compound	volume of the unit cell (measured)
OsSe2 (Pa-3, Z = 4, diffraction)	208.5 Å³, or 17.38 Å³ per atom